Crystal & Symmetry & Case & Theory & Remark & Result & experiment \\
\hline
alpha-GaPO$_4$ & #152 & zinc on the gallium site & r2SCAN with HSE06 band edges & further charges may be stable & zero-phonon line (ZPL) for electron capture at q = 0 4.41 eV; reorganization energy for electron capture by the q = 0 defect 1.43 eV; avg. phonon energy (e⁻ capture at q = 0) 85 meV; Huang–Rhys factor (lower bound) for electron capture in the 0 charge state 16.8; classical barrier for nonradiative electron capture in the 0 charge state 1.55 eV; emission maximum assuming radiative electron capture by a center of charge 0 2.98 eV & - \\
AgHg$_3$Cl$_8$ & #2 & - & r2SCAN+rVV10 & - & formation enthalpy -0.76 eV/atom & - \\
Na2Al2As3 & P21/c & +2.4% biaxial strain in the (010) plane & HSE06 & - & mean atomic volume 23.7 Å³/atom & unstrained Na2Al2As3 (P21/c): volume 22.70 Å³/atom (diffraction) \\
Pd$_2$GaTe & #14 & - & r2SCAN+rVV10 & - & formation enthalpy -0.50 eV/atom & - \\
La$_6$PdGa$_2$ & #189 & - & r2SCAN & - & EFG tensor eigenvalue V$_{zz}$ for Pd 1.40 ×10²¹ V/m²; quadrupole asymmetry parameter for palladium 0.00; magnitude of the Pd quadrupole coupling constant 22.3 MHz; highest-frequency Pd NQR line 6.68 MHz; EFG tensor eigenvalue V$_{zz}$ for Ga -0.11 ×10²¹ V/m²; quadrupole asymmetry parameter for gallium 0.00 & - \\
lapieite (CuNiSbS$_3$) & - & magnesium on the copper site & r2SCAN with HSE06 band edges & - & ε(+/0) − E$_v$ 1.41 eV; E$_c$ − ε(+/0) 0.01 eV & - \\
YP7 & P21/c & - & r2SCAN & - & bulk modulus B$_0$ 63 GPa & - \\
Ag$_2$Cu$_2$TeO$_6$ & #12 & - & r2SCAN & - & mean force-constant self-term for Ag 100 N/m; mean force-constant self-term for Cu 196 N/m; mean force-constant self-term for Te 650 N/m; mean force-constant self-term for O 207 N/m & - \\